DFT results

Compound  Space group  Method  Equilibrium volume at 300 K [A^3/atom]  Theoretical density at a temperature of 300 K [g/cm³]  Static bulk modulus B$_0$ [GPa]  Bulk modulus of elasticity at 0 K [GPa]  Bulk modulus of elasticity at 300 K [GPa]  Cp at 300 K [J/(mol K)]  experimental value
A15 wolfram (W)  -  r²SCAN  16.21  18.83  315  313  310  24.1  volume = 16.42 Å³/atom (diffraction), density = 19 g/cm³ (β (A15)); W (bcc, Im-3m): bulk modulus = 308 GPa (earlier compression experiment), heat capacity = 23.9 J/(mol K) (293 K)
Y7ScO12  C2/c  r²SCAN  14.67  4.86  151  147  146  406  -